Compound & Symmetry & System & lab value & Theory & Remark & Result \\
\hline
Fe5Al & Cmmm & - & - & DFT (r2SCAN) & - & calculated density 7.02 g/cm^3 \\
Ba2PtBi2 & #12 & - & - & r²SCAN+rVV10 & - & elastic stiffness C46 -1.2 GPa \\
BiNb3Te3 & #176 & - & - & r²SCAN+rVV10 & - & interband contribution to ε2 at 3 eV 14; interband contribution to ε2 at 5 eV 12 \\
ordered In0.5Al0.5Se & #15 & - & - & r²SCAN+rVV10 & - & calculated density 4.47 g/cm^3; ΔE vs. competing phases 74 meV per atom; cohesive energy per atom 3.70 eV per atom \\
WSiC2 & #160 & under uniaxial strain of +0.8% in the [1-100] direction & - & DFT (r2SCAN) & - & cell length c 16.75 Å; calculated density 8.382 g/cm^3; average nearest-neighbour interatomic distance 1.932 Å; d_min(Si–first shell) 1.872 Å; d_max from Si to its first coordination shell 1.958 Å; mean ε_trans -0.197 % \\
LiGaRh4O8 & F-43m & - & - & DFT (r2SCAN) & - & position of the strongest Raman peak 578 1/cm; percentage contribution of the strongest mode to the total integrated Raman intensity 42; scattering efficiency per unit path length and solid angle of the strongest Raman peak 2500 ×10⁻⁹ per cm per sr; total Raman scattering efficiency 5900 ×10⁻⁹ per cm per sr; directionally averaged high-frequency permittivity 6.56 \\
VP2O7 & #2 & - & - & r²SCAN+U shifted to the HSE06 gap & - & RI at 589 nm (35° from the c axis) 1.77; index of refraction at 44° to the b-axis for a wavelength of 589 nm 1.81; RI at 589 nm (vibration direction 21° from a) 1.90 \\
a-Si0.89B0.06Al0.05O0.873N0.714 & - & - & - & r²SCAN+rVV10 & a learned potential made the glass & average BEC of Al 2.74 e; average BEC of B 2.02 e; average BEC of N -2.16 e; average BEC of O -1.81 e; average BEC of Si 3.21 e \\
HgCd2Te3 & Cc & - & - & r²SCAN+rVV10 and r²SCAN & - & frequency of the most intense IR-active phonon 134 1/cm; intensity of the strongest IR band 127 km/mol; ΣI_IR 793 km/mol; max. polar LO freq. 161 1/cm \\
Sr4YS5 & #87 & - & - & r²SCAN+rVV10 & - & (ρλ)_max (worst transport axis) 41.5 ×10⁻¹⁶ Ω m² \\
Y2Sc3S6 & #12 & - & - & DFT (r2SCAN) & - & yttrium 4d density of states at the Fermi energy per eV per yttrium atom 0.61; scandium 3d density of states at the Fermi energy per eV per scandium atom 0.91; sulfur 3p density of states at the Fermi energy per eV per sulfur atom 0.066 \\
CaAu4Zn9 & #140 & - & - & DFT (r2SCAN) & - & nearest-neighbour Zn–Zn distance 2.55 Å; dNN(Au–Zn) 2.58 Å; dNN(Ca–Zn) 3.55 Å \\
CuSn(SO4)2 & #2 & - & - & DFT (r2SCAN) & - & elastic stiffness C24 4.6 GPa; elastic stiffness C25 7.1 GPa; elastic stiffness C26 4.3 GPa; elastic stiffness C34 17.7 GPa; elastic stiffness C35 12.0 GPa; elastic stiffness C36 3.3 GPa \\
Ba2InTeO6 & #225 & - & - & DFT (r2SCAN) & - & average imaginary part of the interband relative permittivity (800–2500 nm) 0.60 \\
LaAl3(BO3)4 & R32 & - & - & hybrid DFT (HSE06) & - & ε∞ 3.08; n 1.75; linear birefringence 0.076; normal-incidence reflectance below the band gap 0.075; optical polarizability 18.2 Å³ per formula unit \\
defect chalcopyrite HgAl2Se4 & I-4 & - & volume 24.99 Å³/atom (diffraction) & DFT (r2SCAN) & - & volume 26.1 Å³ per atom \\
C2N2Te & #64 & - & - & PBE0-1/3 & - & calculated Eg (direct) 5.703 eV \\
MgRh5 & #189 & ε_biax = +2% in the (0001) plane & - & MACE-MPA-0 (machine-learned potential) & - & lowest q = 0 optical phonon frequency ν_opt (minus sign if imaginary) 89.33 1/cm \\
Ta2GaC (0001) & #160 & Ta-terminated, with C beneath and, on the other side, Ga-terminated, with Ta and C beneath & - & DFT (r2SCAN) & - & average surface energy of the two slab faces 2.53 J m⁻²; azimuthally averaged mean surface stress (tensile > 0) 1.1 N/m \\
Ca2MgPd3Ge4 & #115 & - & - & DFT (r2SCAN) & - & magnitude of CQ(Mg) 0.632 MHz; maximum magnesium nuclear quadrupole resonance (NQR) frequency 0.189 MHz \\
ZrBi2 & #58 & - & - & r²SCAN+rVV10 & - & elastic stiffness C11 132 GPa; elastic stiffness C12 50.3 GPa; elastic stiffness C13 51.0 GPa; elastic stiffness C22 134 GPa; elastic stiffness C23 58.4 GPa; elastic stiffness C33 117 GPa \\
PdInTaO6 & P42nm & - & - & DFT (r2SCAN) & - & one-dimensional rms displacement of Pd atoms at 0 K 0.028 Å; one-dimensional rms displacement of In atoms at 0 K 0.032 Å; one-dimensional rms displacement of Ta atoms at 0 K 0.027 Å; one-dimensional rms displacement of O atoms at 0 K 0.054 Å \\
InNbO4 & #30 & - & - & DFT (r2SCAN) & - & elastic stiffness C11 282 GPa; elastic stiffness C12 150 GPa; elastic stiffness C13 95.4 GPa; elastic stiffness C22 260 GPa; elastic stiffness C23 135 GPa; elastic stiffness C33 213 GPa \\
Ti3Ir3Ge2Si & #189 & - & - & DFT (r2SCAN) & - & E_form -0.88 eV per atom \\
Ge2C & #119 & - & - & DFT-PBEsol & - & volume 15.1 Å³ per atom \\
La2Ir9Al16 & #71 & - & - & DFT (r2SCAN) & - & volume 16.2 Å³ per atom \\
Ba2FeAs2O6 & C2/m & - & - & r²SCAN+U & - & elastic stiffness C11 141 GPa; elastic stiffness C12 42.5 GPa; elastic stiffness C13 8.6 GPa; elastic stiffness C22 104 GPa; elastic stiffness C23 7.3 GPa; elastic stiffness C33 50.2 GPa \\
LaInB12 & #225 & - & - & DFT (r2SCAN) & - & modulus of rigidity 110 GPa; modulus of elasticity in tension 267 GPa; Poisson's ratio (μ) 0.21; calculated density 4.30 g/cm^3; bulk modulus 153 GPa; universal anisotropy factor AU 0.87 \\
MnSiON & #29 & - & - & hybrid DFT (HSE06) & - & ε∞ 24.8; n 4.98; linear birefringence 3.045; normal-incidence reflectance below the band gap 0.443; optical polarizability 9.50 Å³ per formula unit \\
DyMgIn & #189 & - & - & DFT (r2SCAN) & - & E_form -0.51 eV per atom \\
Ba2NCl & #166 & - & - & r²SCAN+rVV10 & - & energy spacing of the two uppermost valence bands 0.23 eV \\
InAl2GaAsPSb2 & #1 & (2,2) superlattice & - & hybrid DFT (HSE06) & - & volume 26.2 Å³ per atom \\